DFT results

1. C12H14N2O (P2_1, monoclinic): DFT-HSE06 computed band gap 5.18 eV
2. C4H12CuN2O4 (P2_1/c, monoclinic), external pressure of 2 GPa: HSE06+D3 computed band gap 3.89 eV
3. NiAsSe (P21/c): DFT-HSE06 computed band gap 0.00 eV
4. MoInSbO6 (P4_2nm, tetragonal): DFT-HSE06 computed band gap 1.90 eV [measured: MoInSbO6 (orthorhombic layered van der Waals oxide, P21212): band gap = 2.9 eV (powder, UV-vis-NIR diffuse reflectance)]
5. TiLiSe2 (P-3m1, trigonal), external pressure of 4 GPa: DFT-HSE06 computed band gap 0.00 eV
6. Mo3Rb2CsF12 (R-3m, rhombohedral): DFT-HSE06 computed band gap 3.64 eV
7. ordered Mg0.25Cd0.25Hg0.5Te (P3m1, trigonal): DFT-r2SCAN computed band gap 0.23 eV
8. ordered CaAuAs0.5Sb0.5 (P3m1, trigonal): DFT-HSE06 computed band gap 0.00 eV
9. Cs2ScInI6 (Fm-3m): DFT-HSE06 computed band gap 2.55 eV
10. TbCsGeS4 (P2_1, monoclinic): r2SCAN+rVV10 (remark: 4f levels left out) computed band gap 2.84 eV
11. AuIr4Lu (F-43m, cubic): r2SCAN+rVV10 computed band gap 0.00 eV
12. CuTbAs2 (P4/nmm, tetragonal), biaxially strained by +0.75% in the (001) plane: DFT-PBEsol computed band gap 0.00 eV
13. Cu5SnO10B2 (P2_1/c, monoclinic): DFT-HSE06 computed band gap 3.40 eV
14. SnBaSSe (Pmm2, orthorhombic): B3LYP computed band gap 1.32 eV
15. In2AlAs3 (Cmc21): DFT-HSE06 computed band gap 1.10 eV
16. wurtzite MgTe: r2SCAN+D3(BJ) computed band gap 3.27 eV [measured: band gap = 3.49 eV (β, wurtzite, direct)]